Q: What does DFT-HSE06 give for As6Ga5In (P31m) (uniaxial strain ε = +1.5% along [11-20]) (remark: without LO-TO splitting)?
A: The maximum zone-center phonon frequency (no LO-TO splitting) is 268 1/cm.

Task: estimate the DFT-r2SCAN result for Ba7In13 (P-3m1).
Answer: 11 component of the elastic stiffness tensor in Voigt notation 66.4 GPa, 12 component of the elastic stiffness tensor in Voigt notation 18.6 GPa, 13 component of the elastic stiffness tensor in Voigt notation 20.5 GPa, 33 component of the elastic stiffness tensor in Voigt notation 64.3 GPa, 44 component of the elastic stiffness tensor in Voigt notation 21.4 GPa and 14 component of the elastic stiffness tensor in Voigt notation -3.4 GPa

Task: estimate the DFT-r2SCAN result for CeS6Y3 (P2_1/m).
Answer: formation energy from the elements -2.42 eV per atom

Experiment gives CuCNS (Pbca) a volume of 16.53 Å³/atom (diffraction).
Task: estimate the DFT (LDA) result for CuCNS (P63mc).
Answer: volume per atom 15.8 Å3/atom

Task: estimate the r2SCAN+rVV10 result for the Ru (0001)/Cu2O (111) (cuprite type) interface.
Answer: vertical distance across the interface 2.06 Å

Q: What does DFT-r2SCAN give for CoPtZnZr (F-43m) (remark: metallic, and in good metals electrons carry most of the heat)?
A: The K/μ is 3.00, the longitudinal wave velocity is 4.65 km/s, the sound velocity v_T (shear mode) is 2.23 km/s, the mean acoustic wave velocity is 2.51 km/s, the θ_Debye is 300 K and the theoretical minimum κ_L is 0.82 W/m-K.

Task: estimate the DFT-HSE06 result for HgAsP (P3m1).
Answer: calculated smallest direct band-gap energy E_g,dir 1.20 eV, calculated E_g (with SOC) 0.62 eV and calculated minimum direct band gap with spin-orbit coupling 1.15 eV

Q: What does r2SCAN+rVV10 with HSE06 band edges give for a cubic InTe (111) contact on orthorhombic MoO3 (100) (remark: this method failed a lab check: a barrier's change between two metals on one substrate)?
A: The Schottky barrier Φ_n is 0.28 eV and the Schottky barrier Φ_p is 2.92 eV.

In the lab, unstrained PdCoO2 (delafossite, R-3m) shows a band gap of 0 eV (metallic, no gap).
Task: estimate the DFT-r2SCAN result for delafossite PdCoO2 (R-3m) (+0.5% uniaxial strain along [0001]).
Answer: calculated band gap E_g 0.00 eV

Task: estimate the DFT-r2SCAN result for ordered Na1.5Li0.5RuO3 (C2/m).
Answer: Ru 4d electron count per atom (filled states) 5.9, occupied Ru 4d band center relative to the valence band maximum -3.63 eV, O 2p electron count per atom (filled states) 5.0 and occupied O 2p band center relative to the valence band maximum -4.18 eV

Task: estimate the r2SCAN+rVV10 with HSE06 band edges result for a Na vacancy defect (VNa) in HgNa4P2 (R-3m) (Wyckoff position 6c at (0, 0, 0.4)) (remark: further charges may be stable).
Answer: acceptor ionization energy (0/-1) 0.72 eV and E_CBM - E(0/-1) 0.86 eV

Q: What does r2SCAN with spin–orbit coupling give for NbO2I (Pnma) (remark: The undoped crystal's own electrons and holes change the coefficient by 10 μV/K or more up to 10¹⁸ per cm³ at 900 K, and the second set's often at heavier doping and lower temperature too. Those values hang on the gap, and on giving electrons and holes the same relaxation time. r2SCAN usually makes a gap too narrow. HSE06 gives these bands a gap of 1.67 eV)?
A: The intrinsic S at 600 K is -69 μV/K and the intrinsic S at 900 K is -33 μV/K.

Q: What does rVV10 give for a sheet of CI2Y2 (P-3m1) (2L)?
A: The cleavage energy E_cl is 0.35 J/m2.

Task: estimate the DFT-r2SCAN result for Y6PtAs2S3 (C2/m).
Answer: unscreened intraband plasma energy 2.65 eV, minimum principal-axis bare plasma energy ħω_p,min 1.89 eV, lowest-energy plasmon 13.11 eV, solar absorptivity of the opaque material 57 %, daylight transmittance of a 10 nm film 61 % and width of the hyperbolic frequency range 0.00 eV

Q: What does r2SCAN+rVV10 give for CaPbMgWO6 (P21)?
A: The bulk modulus K is 150 GPa.

Task: estimate the DFT-r2SCAN result for AlPd2Zn6 (C2/m).
Answer: bulk modulus K 107 GPa